1. La2Ni2I (P-6m2, No. 187): r²SCAN+rVV10 mean interband ε2 from 800 to 2500 nm 21
2. rhenium tribromide (R-3m, No. 166): r²SCAN+rVV10 net moment 0.00 μB/atom
3. ordered Hg0.6Zn0.4S (I-4m2, No. 119), in the Cd3Zn2S5 lattice: r²SCAN calculated band gap 0.66 eV
4. SrZnF4 (I41/a, No. 88), point defect Sr_Zn, optimal growth conditions for forming the defect: r²SCAN with HSE06 band edges formation energy with Fermi level at valence band top (charge +1) -1.09 eV, formation energy with Fermi level at valence band top (charge 0) 0.73 eV
5. Rb2SCl6 (Fm-3m, No. 225), ε_[111] = +1%, uniaxial: PBEsol+D3(BJ) lowest optical phonon at the zone centre (negative if imaginary) 59.88 cm⁻¹, mean electronic relative permittivity 4.059, long-wavelength refractive index (mean over directions) 2.015, birefringence (extraordinary less ordinary index) -0.014
6. delafossite copper aluminum oxide (R-3m, No. 166), point defect Cl_O, optimal growth conditions for forming the defect: r²SCAN with HSE06 band edges formation energy with Fermi level at valence band top (charge +1) 2.94 eV, formation energy with Fermi level at valence band top (charge 0) 6.30 eV
7. MgNiIr2B (P4/mmm, No. 123): r²SCAN permittivity at 633 nm (ε1) 0.19, permittivity at 633 nm (ε2) 17
8. ZnSn0.25Si0.75As2 (I-42d), random alloy: HSE06 calculated band gap with spin-orbit coupling 1.65 eV
9. (21-1)-oriented Pd3AgBi surface (P21/m, No. 11): r²SCAN+rVV10 work function 4.63 eV
10. Y3Ni4In7 (C2/m): r²SCAN unscreened plasma energy of free electrons 3.47 eV, least unscreened plasma energy over polarisations 2.54 eV, lowest plasmon 12.60 eV, plasmonic quality −ε1/ε2 at 633 nm 0.48, sunlight absorbed by an opaque piece 39 %, daylight through a 10 nm film 32 %
11. Ca (001) coating on β-gallia-structured Ga2O3 (100): r²SCAN+rVV10 (remark: this method failed its lab check) work of separation 1.54 J/m², work of adhesion (at most twice the metal's surface energy) 1.10 J/m², contact angle 0 degrees
12. LiSrGaP2 (C2/m, No. 12): r²SCAN+SOC valence spin splitting 0.00 meV, valence spin splitting coefficient α 0.00 eV Å, conduction spin splitting 0.00 meV, conduction spin splitting coefficient α 0.00 eV Å
13. trigonal SnS2 (0001) grown on orthorhombic Zn2SnO4 (101) [spinel (111)]: r²SCAN+rVV10 work of separation 0.598 J/m², shortest distance across 2.21 Å, interface dipole -0.0122 eV
14. InGaAl5P7 (R3m, No. 160), under biaxial strain of +1% in the (0001) plane: PBEsol volume 21.4 Å³/atom
15. C15H17AgN2O2S (P-1): r²SCAN+rVV10 energy above hull 203 meV/atom, cohesive energy 4.77 eV/atom, density 1.81 g/cm³
16. TaPd5Zn (P4/mmm, No. 123): r²SCAN wavelength (dip in reflectance) 460 nm, reflectance (dip in reflectance) 59 %
17. orthorhombic vanadium pentoxide (Pmmn, No. 59): r²SCAN+rVV10 thermal expansion at 300 K (a) -0.6 ppm/K, thermal expansion at 300 K (b) -4.5 ppm/K, thermal expansion at 300 K (c) 43.0 ppm/K; vs measured: linear thermal expansion coefficient 17.2 10⁻⁶/K (303 to 902 K, X-ray powder diffraction), linear thermal expansion coefficient 35.2 10⁻⁶/K (along c, 303 to 902 K, X-ray powder diffraction)
18. Y6GeS4 (Cmcm, No. 63): r²SCAN calculated band gap 0.00 eV
19. Y6WO12 (R-3, No. 148): r²SCAN highest polar longitudinal frequency 698 cm-1
20. (010)-oriented Nb8Ir surface (Fmmm, No. 69), 9.7 Å thick layer: HSEsol density of states within about 0.2 eV of the Fermi level 0.711 states/eV per atom
21. DyCoGa5 (P4/mmm): r²SCAN energy of formation -0.46 eV/atom
22. Ba2Ca2Sb2O (I4/mmm, No. 139), 300 K: r²SCAN+rVV10 lattice thermal conductivity (a) 4.2 W/(m K), lattice thermal conductivity (b) 4.2 W/(m K), lattice thermal conductivity (c) 1.7 W/(m K)
23. CrUSe4 (P2/m, No. 10): r²SCAN+rVV10 energy above hull 50 meV/atom, cohesive energy 4.51 eV/atom, density 6.57 g/cm³, formation energy with spin-orbit coupling -1.103 eV/atom
24. NaPdAuO4 (Imma, No. 74): r²SCAN shifted to the HSE06 gap calculated onset above band gap 0.12 eV, onset of direct absorption at 10 per μm 2.42 eV, direct absorption at 589 nm 3.5 per μm, efficiency of an ideal solar cell 0.5 μm thick by direct absorption 29.1 %
25. NdTmS3 (P21/m, No. 11): r²SCAN shifted to the HSE06 gap refractive index at 589 nm (at 24° from c) 2.76, refractive index at 589 nm (along b) 2.78, refractive index at 589 nm (at 12° from a) 2.80
26. NaBa6 (P-1, No. 2): r²SCAN electrons per atom (filled shells, Ba 5p) 6.0, band centre from the valence band top (filled shells, Ba 5p) -14.78 eV
27. MnGa2Al6 (P-62m, No. 189): r²SCAN width of hyperbolic range 0.00 eV, mean interband ε2 from 800 to 2500 nm 71
28. tetragonal NbP (001) grown on cubic ZrMo2 (100): r²SCAN+rVV10 shortest distance across 2.51 Å
29. Y2GaAs (Cmcm, No. 63): r²SCAN shear modulus 49.3 GPa, Young's modulus 121 GPa, Poisson ratio 0.23, density 5.46 g/cm³, hydrostatic bulk modulus 74.7 GPa, universal anisotropy index 0.34
30. Sn2Te3 (P1, No. 1), under biaxial strain of +0.5% in the (001) plane: PET-OMat-S (machine-learned potential) volume 34.5 Å³/atom
31. Ba2GaSnP (P21/m, No. 11): r²SCAN+SOC (remark: The undoped crystal's own electrons and holes change the coefficient by 10 μV/K or more up to 10¹⁹ per cm³ at 300 K, up to 10²⁰ at 600 K and up to 10²⁰ at 900 K, and the second set's often at heavier doping and lower temperature too. Those values hang on the gap, and on giving electrons and holes the same relaxation time. r2SCAN usually makes a gap too narrow. HSE06 gives these bands a gap of 0.25 eV) undoped Seebeck coefficient (third, 300 K) -51 μV/K, undoped Seebeck coefficient (third, 600 K) -97 μV/K, undoped Seebeck coefficient (third, 900 K) -116 μV/K
32. MnPd7Te2 (I4/mmm, No. 139): r²SCAN calculated band gap with spin-orbit coupling 0.00 eV